HSE06+BSE predicts that α-KrF$_{2}$ has an exciton binding energy (lowest direct state) of 4.520 eV and an energy of the first bright exciton of 4.309 eV.

r²SCAN with HSE06 band edges predicts that H at an interstitial site in Cd$_{2}$SnGeP$_{4}$ [I$\bar{4}$] (remark: further charges may be stable) has a transition level ε(+/-) measured from the VBM of 1.31 eV and a transition level ε(+/-) measured down from the CBM of 0.09 eV.

r2SCAN predicts that AgAu$_{2}$Sn$_{4}$ [C2/m] has a DOS at the Fermi level of 0.35 per eV per atom.

PET-MAD-S 1.6 (machine-learned potential) predicts that TaHfInC [P$\bar{6}$m2] has a V/N of 16.6 Å³ per atom.

r²SCAN + spin-orbit coupling predicts that CB electrons in BaCaZnTe$_{3}$ [Cmcm] has a peak relaxation-time-normalized power factor at room temperature of 4.2 ×10¹⁰ W/(m K² s), a peak relaxation-time-normalized power factor at 600 K of 12 ×10¹⁰ W/(m K² s) and a peak relaxation-time-normalized power factor at 900 K of 23 ×10¹⁰ W/(m K² s).

rVV10 predicts that GaSBr [C2/m] has a V/N of 26.3 Å³ per atom.

PET-OMat-S (machine-learned potential) gives RhMgIn$_{3}$ [Pm$\bar{3}$m] a V/N of 27.7 Å³ per atom.

HSE06 predicts that SrPbCdO$_{2}$Cl$_{2}$ [Cm] has a theoretical min. direct gap of 3.99 eV, a theoretical fundamental gap including spin–orbit effects of 3.78 eV and a theoretical E$_{g}$^dir (with SOC) of 3.82 eV.

r²SCAN+D3(BJ)-ATM predicts that HfSnO$_{4}$ [Pnc2] has an orientationally averaged electronic relative permittivity ε$_{r}$,∞ of 4.261 and a direction-averaged n(0) of 2.064.

r2SCAN predicts that V$_{3}$AlC [Cmcm] has a resistivity × MFP, worst axis of 43.7 ×10⁻¹⁶ Ω m².

PET-MAD-S 1.6 (machine-learned potential) gives ordered CaS$_{0.75}$Se$_{0.25}$ [P4/mmm] (at 1 GPa) a V/N of 23.6 Å³ per atom.

r2SCAN predicts that CsCd$_{4}$As$_{3}$ [P4/mmm] has a ρ of 5.97 g/cm3, a formation energy ΔE$_{cp}$ relative to the most competing phases of -14 meV/atom and a cohesive energy (E$_{coh}$) of 2.06 eV per atom.

r²SCAN+rVV10 gives Ho$_{3}$O$_{4}$Cl [Cmcm] a bulk elastic modulus of 122 GPa.

LDA predicts that BiSF [P3m1] has a V/N of 18.7 Å³ per atom.

r²SCAN with HSE06 band edges gives the Al self-interstitial in Al$_{2}$Se$_{3}$ [Cc] (remark: further charges may be stable) an emission FWHM at room temperature for hole capture in charge state +2 of 0.50 eV.

phonons at Γ and the response to a field (r²SCAN) gives ZnSiSb2 [I-42d] (temperature: 600, bands: hse06, carriers: holes, doping: 19) a static dielectric constant ε$_{s}$ (AMSET input) of 15.2 and an effective polar-optical-phonon (POP) energy of 26 meV.

When Mo3Si (Pm-3n) is measured, the volume is 14.61 Å³/atom (diffraction). r²SCANh gives A15 Mo$_{3}$Si [Pm$\bar{3}$n] a V/N of 14.4 Å³ per atom.

r²SCAN+U gives NiCr2O4 [Ima2] a phonon cutoff frequency of 706 1/cm, a maximum longitudinal phonon frequency at the Gamma point of 692 1/cm, a centroid of the phonon DOS of 401 1/cm, an equivalent Debye temperature for the first phonon frequency moment of 770 K, a largest phonon band gap of 0 1/cm and a zero-point energy of 74.6 meV/atom.

r²SCAN+rVV10 gives the fluorite-type NiSi$_{2}$(110)/cubic PbSe(110) interface a shortest film–substrate distance of 2.44 Å.

HSE06 predicts that a missing La atom neighboring Ge replacing La in A-La$_{2}$O$_{3}$ (remark: the host may rearrange around Ge_La–v_La(+1); Ge_La–v_La can rearrange into a lower defect) has a total magnetisation (charge state +1) of 1 μB.

HSE06 predicts that K$_{2}$ScPaSe$_{4}$ [P2/m] has a theoretical band gap of 0.00 eV.

r2SCAN predicts that CaAu$_{7}$ [Fm$\bar{3}$m] has a real permittivity ε′ at 633 nm of -14 and an imaginary part of the dielectric function at 633 nm of 11.

r²SCAN+rVV10 predicts that ReBrCl$_{3}$ [C2/m] has a size of the spin moment per rhenium atom with spin-orbit interaction included of 0.95 μB.

r2SCAN gives LaBO$_{3}$ [P$\bar{1}$] a theoretical direct-gap volume deformation potential a$_{V}$ of -6.55 eV and an inverse volume compressibility of 76.3 GPa.